First-principles data

| formula | space group | system | method | remark | highest zone-center phonon frequency [cm-1] | experimental value |
|---|---|---|---|---|---|---|
| HfZn3Ga3 | R-3m | - | HSE06 | without LO-TO splitting | 231 | - |
| YBi2MnO6 | P1 | - | r2SCAN+U | without LO-TO splitting | 662 | - |
| hexagonal LiO | - | - | LDA | without LO-TO splitting | 848 | highest zone-centre phonon 788 cm⁻¹ (powder, Raman) |
| CuAu-ordered CuInS2 | P-4m2 | - | HSE06 | without LO-TO splitting | 307 | CuInS2 (I-42d): highest zone-centre phonon 328 cm⁻¹ (infrared spectroscopy) |
| Sr3BrCl5 | Amm2 | - | r2SCAN | without LO-TO splitting | 217 | - |
| Ni3Sn4 | C2/m | - | r2SCAN | without LO-TO splitting | 242 | - |
| NaSrBO3 | P21/c | - | r2SCAN | without LO-TO splitting | 1338 | - |
| Hf4IrAu | P4/mmm | - | HSE06 | without LO-TO splitting | 185 | - |
| Ba4CaSe5 | I4/mmm | - | r2SCAN | without LO-TO splitting | 200 | - |
| InAl4P4Sb | R3m | - | r2SCAN | without LO-TO splitting | 465 | - |
| Sr2ScSbO6 | P21/c | - | r2SCAN | without LO-TO splitting | 778 | - |
| Na2FeO4 | Cmcm | - | PBEsol+U | without LO-TO splitting | 897 | - |
| Sr3CaBr8 | I4/mmm | uniaxial strain ∥ [001]: -1.5% | PBEsol | without LO-TO splitting | 155 | - |
| TiNi5Sb | P4/mmm | - | HSE06 | without LO-TO splitting | 291 | - |
| TiTaS3Se | P3m1 | - | r2SCAN+rVV10 | without LO-TO splitting | 385 | - |
| CsLiSe | P4/nmm | - | PBEsol | without LO-TO splitting | 348 | - |